First-principles data

Crystal  Symmetry  Method  Remark  Result  experiment
BeAl2SiAs4  I-4  hybrid DFT (HSE06)  -  calculated lowest direct bandgap 1.81 eV; calculated band gap with SOC 1.70 eV; theoretical density 3.89 g/cm^3; energy above the convex hull of competing phases 17 meV atom⁻¹  -
Mn3Ca3N5  #2  hybrid DFT (HSE06)  -  calculated lowest direct bandgap 1.35 eV  -
fresnoite-type V3Tl2O8  -  r2SCAN+U  -  calculated lowest direct bandgap 1.72 eV  -
Ge3As2Te6  #166  hybrid DFT (HSE06)  -  calculated lowest direct bandgap 0.39 eV; calculated band gap with SOC 0.13 eV  -
PuPb2RbO6  #146  hybrid DFT (HSE06)  -  calculated lowest direct bandgap 2.46 eV  -
Na2CsBO3  #59  DFT (r2SCAN)  -  calculated lowest direct bandgap 2.31 eV  -
PaVO4  Cmmm  hybrid DFT (HSE06)  -  calculated lowest direct bandgap 2.42 eV; calculated band gap with SOC 2.42 eV  -
KH2PO2  #15  hybrid DFT (HSE06)  -  calculated lowest direct bandgap 6.80 eV  -
PuNdRb2O6  #225  hybrid DFT (HSE06)  4f levels left out  calculated lowest direct bandgap 3.25 eV  -
SnInS2  #2  hybrid DFT (HSE06)  -  calculated lowest direct bandgap 1.08 eV; calculated band gap with SOC 0.84 eV; calculated minimum direct band gap with spin-orbit coupling 1.06 eV  -
Cs2PbBr3F  Immm  hybrid DFT (HSE06)  -  calculated lowest direct bandgap 3.26 eV; calculated band gap with SOC 2.53 eV; calculated minimum direct band gap with spin-orbit coupling 2.53 eV  -
PtCo6TiHf6CaSb7As  #160  hybrid DFT (HSE06)  -  calculated lowest direct bandgap 1.33 eV  -
Cr2Ba2OSe2F2  #139  hybrid DFT (HSE06)  -  calculated lowest direct bandgap 1.55 eV  -
chalcopyrite MgGeP2  -  hybrid DFT (HSE06)  -  calculated lowest direct bandgap 2.07 eV  MgGeP2 (sphalerite, F-43m): band gap = 2.0 eV
SrP3  #12  hybrid DFT (HSE06)  -  calculated lowest direct bandgap 0.92 eV  -
C16H18Se2  #2  r2SCAN+rVV10  -  calculated lowest direct bandgap 2.99 eV  -
Kurrol's salt (NaPO3)  #14  hybrid DFT (HSE06)  -  calculated lowest direct bandgap 7.33 eV; calculated band gap with SOC 7.28 eV  -
Ta3TiLaO11  #5  hybrid DFT (HSE06)  -  calculated lowest direct bandgap 4.63 eV; calculated band gap with SOC 4.48 eV; calculated minimum direct band gap with spin-orbit coupling 4.60 eV  -
Ga2AgTe3I  #8  hybrid DFT (HSE06)  -  calculated lowest direct bandgap 1.33 eV; calculated band gap with SOC 1.20 eV; calculated minimum direct band gap with spin-orbit coupling 1.20 eV  -
Tl3ScAs2O8  #164  DFT (r2SCAN)  -  calculated lowest direct bandgap 3.70 eV; calculated band gap with SOC 3.50 eV  -
Cs2KFeC6N6  #14  hybrid DFT (HSE06)  -  calculated lowest direct bandgap 3.15 eV  -
LiGaMo4O8  F-43m  DFT (r2SCAN)  -  calculated lowest direct bandgap 1.84 eV  -
AgBiP2Se6  R-3  optB86b-vdW  -  calculated lowest direct bandgap 1.21 eV  smallest direct gap = 1.67 eV (20 K, micro-thermoreflectance)
Ba3NS  #15  hybrid DFT (HSE06)  -  calculated lowest direct bandgap 0.37 eV  -
In2Se5  #9  hybrid DFT (HSE06)  -  calculated lowest direct bandgap 1.97 eV  -
C2H7NS  #9  r2SCAN+rVV10  -  calculated lowest direct bandgap 3.99 eV  -
In5AgSe8  #111  r2SCAN+rVV10  -  calculated lowest direct bandgap 0.74 eV  band gap = 1.1 eV (polycrystal, UV-vis absorption edge)
SnNa3Si3O9F  #12  hybrid DFT (HSE06)  -  calculated lowest direct bandgap 6.14 eV; calculated band gap with SOC 5.98 eV; calculated minimum direct band gap with spin-orbit coupling 6.14 eV  -
CsAcSiSe4  P21/m  r2SCAN+rVV10  -  calculated lowest direct bandgap 2.83 eV; calculated band gap with SOC 2.74 eV  -
Hg3AsSe4I  P63mc  hybrid DFT (HSE06)  -  calculated lowest direct bandgap 2.09 eV; calculated band gap with SOC 1.91 eV; calculated minimum direct band gap with spin-orbit coupling 1.91 eV  band gap = 2.13 eV (optical absorption)
NbS2ICl  #2  hybrid DFT (HSE06)  -  calculated lowest direct bandgap 2.48 eV; calculated band gap with SOC 2.27 eV; calculated minimum direct band gap with spin-orbit coupling 2.46 eV  -
YSrCsBr6  #163  r2SCAN+rVV10  -  calculated lowest direct bandgap 5.13 eV  -